The measured first ionization potential of americium (Am) is 576 kJ/mol.

The element manganese (Mn) has a first ionization potential of 717 kJ/mol.

Aluminum (Al) has a first ionization potential of 578 kJ/mol.

Tables give the first ionization potential of antimony (Sb) as 831 kJ/mol.

In the gas phase, radon (Rn) has a first ionization potential of 1037 kJ/mol as a free atom.

Tables give the first ionization potential of neptunium (Np) as 605 kJ/mol.

For selenium (Se), the first ionization potential is 941 kJ/mol.

In the gas phase, germanium (Ge) has a first ionization potential of 762 kJ/mol as a free atom.

For oxygen (O), the first ionization potential is 1314 kJ/mol.

Nitrogen (N) has a first ionization potential of 1402 kJ/mol.